First-principles data

Q: What does DFT-HSE06 give for Sn4As7N in R3, No. 146?
A: The cell volume per atom is 22.2 Å3/atom.

Q: What does r²SCAN+U give for Na2WMoO6 in P21/c, No. 14?
A: The cell volume per atom is 11.5 Å3/atom.

Q: What does r²SCAN+U give for CuFeCm2O6 in P21/c, No. 14?
A: The cell volume per atom is 11.6 Å3/atom.

Task: estimate the DFT-r2SCAN result for Ti6C3P in P21/m, No. 11.
Answer: cell volume per atom 12.4 Å3/atom

Task: estimate the DFT-HSE06 result for NiAg2Cu2Ir2 in Cm.
Answer: cell volume per atom 13.9 Å3/atom

As measured, La2MoO6 (I-42m) has a volume of 14.85 Å³/atom (diffraction).
Q: What does DFT-r2SCAN give for La2MoO6 in I41/acd?
A: The cell volume per atom is 15.0 Å3/atom.

Q: What does PET-OMat-S (machine-learned potential) give for Ca2ZnCd3Ga2Al2 in C2, No. 5?
A: The cell volume per atom is 22.2 Å3/atom.

Q: What does HISS give for AgHg2InSe4 in I-42m, No. 121 ((001) in-plane biaxial strain of -3%)?
A: The cell volume per atom is 27.7 Å3/atom.

Q: What does r²SCAN+rVV10 give for Mo2SeS3 in P3m1, No. 156?
A: The cell volume per atom is 18.7 Å3/atom.

Measurements on HI (C2/c) find a volume of 28.91 Å³/atom (diffraction).
Task: estimate the r²SCAN+rVV10 result for hydrogen iodide in C2/c, No. 15.
Answer: cell volume per atom 27.8 Å3/atom

Q: What does DFT-r2SCAN give for NaYSe2 in R-3m, No. 166?
A: The cell volume per atom is 25.6 Å3/atom.

In experiments on NiGe (Pnma), the volume is 13.40 Å³/atom (diffraction).
Task: estimate the DFT-r2SCAN result for nickel monogermanide in P63/mmc, No. 194.
Answer: cell volume per atom 13.8 Å3/atom

Task: estimate the PET-OMat-S (machine-learned potential) result for TiFeCoSi in I-4m2.
Answer: cell volume per atom 11.7 Å3/atom

Task: estimate the rev-vdW-DF2 result for HgSnS in Cmcm, No. 63 (0.5 GPa).
Answer: cell volume per atom 26.2 Å3/atom

Task: estimate the DFT-r2SCAN result for TaNbAu2 in Cmm2, No. 35.
Answer: cell volume per atom 17.6 Å3/atom

Task: estimate the DFT-r2SCAN result for La5As2O10Br in C2/m, No. 12.
Answer: cell volume per atom 17.0 Å3/atom